GGA-PBEsol predicts that NPV2 in P63/mmc has a wavenumber of the lowest-lying optical phonon at the Brillouin zone centre (negative if imaginary) of 130.9 cm^-1, a phonon-limited in-plane resistivity ρab at 300 K of 38.89 μΩ·cm, a c-axis resistivity due to electron-phonon scattering at 300 K of 41.50 μΩ·cm, an electron-phonon coupling strength λ of 0.810 and an electron mean free path at 300 K of 2.619 nm.
HSE06, with r2SCAN's spin-orbit correction predicts that CdGe2MgP4 in I-4 has a calculated photodiode band gap of 2.18 eV.
HSE06 predicts that a (101)-oriented surface of Al4CuMo in P4/mmm (10.1 Å thick) (remark: doubtful: it includes the strain energy of another functional's geometry) has a surface energy σ of 1.40 J m⁻².
r2SCAN+U gives CsF6FePd in P312 an effective DOS Nv (T = 300 K) of 8.5e+20 per cm³, a separation of the two highest valence bands in the VBM spin channel of 0.00 eV and an energy separation between the spin-up and spin-down valence-band maxima of 0.26 eV.
r2SCAN+rVV10 predicts that InLiSe2 in I41/amd has a ΔEf of -0.95 eV per atom.
r2SCAN+rVV10 gives C24H16Cl2CuN2O4 in P-1 a rate of change of the band gap with pressure of -81.1 meV/GPa, a calculated volumetric deformation potential of the energy gap of 0.99 eV, a calculated hydrostatic deformation potential of the lowest direct gap (dE/d ln V) of 1.07 eV and a bulk modulus of 12.3 GPa.
r²SCAN gives CsGdO12P4 in P21/c an average volume per atom of 13.9 Å^3/atom. Experimentally, it has a volume of 13.74 Å³/atom (292 K, diffraction).
r²SCAN predicts that AgF9K3Mg2 in C2/m has a magnetic moment per atom of 0.00 μB/atom.
MACE-MPA-0 (machine-learned potential) predicts that BaLiBi in P63/mmc has a wavenumber of the lowest-lying optical phonon at the Brillouin zone centre (negative if imaginary) of 52.41 cm^-1.
HSE06 predicts that C4KNi3O12 in R32 has a calculated Eg (one spin channel) of 5.17 eV.
r²SCAN gives BiNbSe in C2/m a bulk modulus B0 of 63 GPa.
MACE-MPA-0 (machine-learned potential) gives Mo3W3Pt2 in C2 a modulus of rigidity (Hill average) of 58.24 GPa, a Hill Young's modulus EH of 161.5 GPa, a highest Γ-point phonon frequency of the simulation cell of 172.8 cm^-1, an energy relative to the composition-weighted average of Mo3Pt and W3Pt in their P2/m forms of -4.072 meV per atom, a Hill-averaged Poisson ratio of 0.387 and a longitudinal acoustic velocity (polycrystalline average) of 4.410 km s⁻¹.
r²SCAN predicts that Nb6PtSn in Pm-3 has a mean-field ordering temperature of 43 K and a width of the magnon spectrum of 266 meV.
PET-OMat-S (machine-learned potential) predicts that a Mn atom occupying a Ti lattice site in IrSiTi in P31m (sublattice concentration 1/9) has a ΔE_sub of 1.43 eV.
r²SCAN gives Cd2PbS3 in Imm2 (uniaxially strained by +4.5% along [001]) a lattice constant a of 4.168 Å, a cell length b of 12.95 Å, a cell parameter along the c axis of 6.343 Å, a ρ_calc of 5.125 g/cm³, a mean nearest-neighbor separation of 2.594 Å and a shortest S–neighbor distance in the first coordination shell of 2.546 Å.
r²SCAN gives AuIr3 in R-3m a calculated Eg of 0.00 eV.
r2SCAN and r2SCAN+rVV10 gives Ga2Mg2S3Te2 in P-3m1 an ε(0) of 12.2.
HSE06 gives Au2LaZn2 in I4/mmm (uniaxially strained by +1.5% along [001], zero transverse strain) a wavenumber of the lowest-lying optical phonon at the Brillouin zone centre (negative if imaginary) of 57.15 cm^-1.
SevenNet-0 (machine-learned potential) gives In2Ir2MgNb3Ni in Amm2 a bulk modulus B0 of 174 GPa.
r2SCAN+U+rVV10 gives Co2MnO6 in P-1 an elastic constant C24 of -52.1 GPa, an elastic constant C25 of -2.5 GPa, an elastic constant C26 of 2.9 GPa, an elastic constant C34 of -90.7 GPa, an elastic constant C35 of -5.1 GPa and an elastic constant C36 of 3.7 GPa.
r2SCAN shifted to the HSE06 gap + SOC predicts that BiNaO8S2 in P21/m has a long-wavelength refractive index of 1.78, a high-frequency relative permittivity of 3.16, a refractive index at a wavelength of 589 nm of 1.81, a static electronic birefringence of 0.063, a birefringence at 589 nm of 0.065 and a νd of 33.
r2SCAN, for the best-conducting or the mean polarisation gives Bi2La2O7 in Fd-3m a lowest plasmon energy for the most conductive or the average polarisation of 0.91 eV.
r2SCAN+rVV10 predicts that amorphous Si95La5 oxynitride with 79% N (remark: a learned potential made the glass) has a volumetric mass density of 3.200 g/cm³, a Young modulus of 213.196 GPa, an average coordination number of the cations of 4.173, a mean bond length ⟨d⟩ of 1.799 Å and a formation energy of -1.457 eV per atom.
r²SCAN predicts that Au5PtSr6 in Cmmm has a bulk modulus B0 of 46 GPa.